Simulation summary

1. Co2 Si1 [Fm-3m, no. 225]: PBE volumetric mass density 6.61 g/cm3, ΔE vs. competing phases 248 meV/atom, cohesive energy Ec 5.06 eV per atom, Fermi-level density of states 1.50 per eV per atom [experiment: Co2 Si1 (α (orthorhombic), Pnma): density = 7.42 g/cm³]
2. cubic perovskite CsHgF3 [Pm-3m, no. 221], at 10 GPa: WC electron effective mass m* 0.34 m₀
3. Ca1 F6 Rb2 V1 [Fm-3m, no. 225]: PET-OMat MLIP-predicted thermal pressure coefficient αK_T at 300 K 2.53 MPa/K
4. ordered Mg0.5Cd0.5SnP2 [Pc, no. 7]: r2SCAN atomic volume 25.3 Å³ per atom
5. Ba1 Ga1 H1 Si1 [P3m1, no. 156]: LAK atomic volume 21.6 Å³ per atom [experiment: volume = 21.11 Å³/atom (diffraction)]
6. LaCo2As2 [I4/mmm], (103) surface: RPBE RPBE adsorption energy of CH3 1.12 eV
7. HfOS [P4/nmm]: r2SCAN+rVV10 volumetric mass density 9.37 g/cm3, ΔE vs. competing phases 33 meV/atom, cohesive energy Ec 7.03 eV per atom
8. NbW [P4/mmm], 3 + 3 superlattice: PBEsol density of states within about 0.4 eV of the Fermi energy 0.628 states/eV per atom, Drude plasma energy ħω_p averaged over directions 7.145 eV, intraband plasma frequency ωp (E ∥ ab) 7.587 eV, unscreened plasma frequency along c 6.168 eV, direction-averaged ρλ 7.708 10⁻¹⁶ Ω m², in-plane ρ0 × λ (⊥ c) 6.885 10⁻¹⁶ Ω m²
9. infinite-layer CaCuO2, +1% biaxial strain in the (100) plane: PBEsol density of states within about 0.2 eV of the Fermi energy 0.176 states/eV per atom, average vF 6.687 10⁵ m/s, Drude plasma energy ħω_p averaged over directions 4.326 eV, direction-averaged ρλ 18.47 10⁻¹⁶ Ω m², strain energy 1.642 meV/atom, average of the two in-plane principal stresses (tension taken as positive) 2.202 GPa
10. Mg1 O1, +3% shear strain between [001] and [110]: HSE06@PBE calculated band-gap energy 6.35 eV [experiment: unstrained Mg1 O1 (Fm-3m): band gap = 7.8 eV]
11. Ag2 Mo1 O6 Se1 [P63, no. 173]: r2SCAN+U atomic volume 14.5 Å³ per atom
12. F6 K2 Ti1 [P-3m1, no. 164]: HSE06 calculated band-gap energy 7.14 eV
13. CuHgSBr [Pmc21]: r2SCAN+D4 volumetric mass density 6.62 g/cm3, ΔE vs. competing phases 25 meV/atom [experiment: CuHgSBr (orthorhombic): density = 6.57 g/cm³ (298 K, experimental density)]
14. In1 Pd2 Sr2 [C2/c, no. 15]: PBEsol heat of formation -0.65 eV per atom
15. NbSiC2 [P-4m2]: PBE density of states within about 0.2 eV of the Fermi energy 0.644 states/eV per atom, average vF 3.460 10⁵ m/s, G_VRH 51.50 GPa, Young's modulus (Voigt–Reuss–Hill average) 141.6 GPa, elastic stiffness constant C11 331.0 GPa, elastic stiffness constant C12 81.99 GPa
16. Cu1 Na2 Nb1 S4 [P-42m, no. 111]: HSE06 calculated lowest direct bandgap 3.19 eV